Calculations on Cu5Ir [P4/mmm, #123] with WC yield a DOS within ~0.2 eV of E_F of 0.648 states/eV per atom.

With r2SCAN, we obtain for Bi2Te2S [R3m, #160] (remark: signs depend on the cell's orientation) a second-order non-linear optical coefficient d22 of 275 pm/V, a second-order non-linear optical coefficient d31 of 167 pm/V and a second-order non-linear optical coefficient d33 of 117 pm/V.

With HSE06, we obtain for C14H16CuN2O6 [P21/c] a calculated smallest direct gap of 4.22 eV.

With r2SCAN, we obtain for B2NP [I-42d, #122] (-2% [100] uniaxial strain) an average volume per atom of 8.5 Å3/atom.

Calculations on V3Ni4As4 [Pm, #6] with r2SCAN yield a 4p-projected electron count per As site in the occupied bands of 3.9 and a DOS-weighted average of E − E_F over occupied As 4p states of -4.72 eV.

Calculations on Mg2Cd2SeTe3 [Fmm2, #42] with PET-OMAD-S (machine-learned potential) (remark: without LO-TO splitting) yield a top zone-centre optical mode of 268 cm^-1.

Calculations on Re substituting for Nb in fergusonite LaNbO4 [C2/c] (1 in 4) with LDA (remark: doubtful: it includes the strain energy of another functional's geometry) yield an energy of substitution of 4.94 eV.

With r2SCAN, we obtain for TiGa2 [I4_1/amd, #141] a total magnetic moment per atom of 0.00 μB per atom.

With r2SCAN+rVV10, we obtain for P-6m2 WC(10-11) on Pnma Sn2S3(001) (remark: this method failed a lab check: work of separation) a W_sep of 2.33 J/m2.

Calculations on CaPdO3 [P6322] with LAK yield a ΔH_f of -1.73 eV per atom.

Calculations on TiTaMnCo [P4mm, #99] with r2SCAN yield a total magnetic moment per atom of 0.24 μB per atom.

Calculations on a (001)-oriented surface of Ba8V7O22 [C2/m, #12] (terminated by Ba over O, from the bulk band edges) with HSE06 (remark: The ionisation energy lies outside the usual range, so it may be wrong) yield a valence band maximum below the vacuum level of 2.66 eV.

Calculations on SiCF8 [P-43m, #215] with HSE06 yield a calculated bandgap of 10.55 eV.

Calculations on La2Pd [Pnma, #62] with r2SCAN yield a ΔH_f of -0.56 eV per atom.

With r2SCAN+U, we obtain for Cs2KCoF6 [Immm] a 1D u_rms(Cs) at 298 K of 0.136 Å, a 1D u_rms(K) at 298 K of 0.113 Å, a 1D u_rms(Co) at 298 K of 0.096 Å and a 1D u_rms(F) at 298 K of 0.149 Å.

Calculations on TaW2N3 [Cm, #8] with r2SCAN yield a ρ(300 K) of 41.2 μΩ cm.

Calculations on Ca3Ag2Si4O14 [C2/c, #15] with r2SCAN yield an electron effective mass at 3° from the c axis of 4.9 m0 and an electron eff. mass (3° off the (100) normal) of 24 m0.

With QSGW, we obtain for hexagonal dilithium peroxide [P6_3/mmc, #194] a calculated bandgap of 7.44 eV. As measured, it has an optical gap of 3.0 eV (powder, 295 K, UV/Vis diffuse reflectance).

With r2SCAN, we obtain for KNpO4 [P2_1/c, #14] an E above hull of 46 meV atom⁻¹, a cohesive energy of the solid of 5.37 eV per atom, a mass per unit volume of 5.53 g cm⁻³ and a formation enthalpy with spin-orbit coupling of -2.657 eV per atom.

With HSE06, we obtain for K4BC7SCl [P3m1, #156] a calculated smallest direct gap of 0.78 eV, a mass per unit volume of 1.79 g cm⁻³ and a signed distance to the hull of all other phases (positive above) of 55 meV atom⁻¹.

Calculations on Ti2Fe2RhPtGa2 [P-4m2, #115] with r2SCAN yield an electric field gradient V_zz at Ti of 0.41 ×10²¹ V/m², a titanium electric field gradient (EFG) asymmetry parameter of 0.25, a magnitude of the Ti quadrupole coupling constant of 2.42 MHz, a highest ν_NQR(Ti) of 0.516 MHz, an electric field gradient V_zz at Rh of -1.28 ×10²¹ V/m² and a rhodium electric field gradient (EFG) asymmetry parameter of 0.06.

With r2SCAN, we obtain for the Mössbauer signal from 193Ir nuclei in Y2RhIr3Si4 [P-4m2, #115] a mean IS (vs. metallic Ir) of 1.01 mm/s.

Calculations on TlCuPtCl6 [P312, #149] with r2SCAN+rVV10 yield an E above hull of 110 meV atom⁻¹, a cohesive energy of the solid of 3.06 eV per atom, a mass per unit volume of 4.75 g cm⁻³ and a formation enthalpy with spin-orbit coupling of -0.767 eV per atom.

Calculations on yttrium orthoscandate [R-3, #148] with r2SCAN yield a phonon cut-off frequency ν_max of 676 cm^-1, a maximum ω_LO(Γ) of 676 cm^-1, an average phonon frequency of 338 cm^-1, a Debye temperature from the mean phonon frequency of 648 K, a largest gap in the vibrational density of states (VDOS) of 0 cm^-1 and a zero-point energy (ZPE) of 62.8 meV atom⁻¹.

With r2SCAN+U, we obtain for PtTiF4 [P2_1/c, #14] (remark: the magnetic order is undecided) a maximum magnetic moment on an individual atom of 0.06 Bohr magnetons, a magnetic polarization J of 0.00 T, a magnitude of the spin polarisation P at the Fermi energy of 27 % and a ferromagnetic stabilization energy relative to the lowest competing magnetic order of 3 meV per magnetic atom.

Calculations on AgCu2PS4 [I-42m, #121] with r2SCAN yield an incompressibility of 78 GPa.

With r2SCAN+rVV10 with HSE06 band edges, we obtain for I-42d CuGaSe2(110) on P-4m2 InGaP2(100) [zincblende (110)] a valence band step from InGaP2 to CuGaSe2 of 0.104 eV and a conduction band step from InGaP2 to CuGaSe2 of -0.313 eV.

Calculations on V6NiP [P-3, #147] with PET-OMat-S (machine-learned potential) yield a ΔH_f of -0.39 eV per atom.

With vdW-DF3-opt1, we obtain for InSCl [R3m] a calculated E_g^dir of 1.779 eV.

Calculations on K2Hg3Ge2Se8 [Aea2, #41] with r2SCAN+rVV10 yield a 3p-projected electron count per K site in the occupied bands of 6.0, a DOS-weighted average of E − E_VBM over occupied K 3p states of -13.38 eV, a 5d-projected electron count per Hg site in the occupied bands of 9.9, a DOS-weighted average of E − E_VBM over occupied Hg 5d states of -6.75 eV, a 4s-projected electron count per Ge site in the occupied bands of 1.3 and a DOS-weighted average of E − E_VBM over occupied Ge 4s states of -9.82 eV.

Calculations on a substitutional P impurity at the Si site (P_Si) in BaSc2Si3O10 [P2_1/m, #11] (Wyckoff position 4f (0.3, 0.55, 0.71), growth conditions most favorable for the defect) with r2SCAN with HSE06 band edges (remark: further charges may be stable) yield a ΔE_f(q = +1) with the Fermi energy at the VBM of -3.37 eV.

With r2SCAN+D3(BJ), we obtain for HfNb6C2N5 [Imm2, #44] a DOS within ~0.4 eV of E_F of 0.398 states/eV per atom.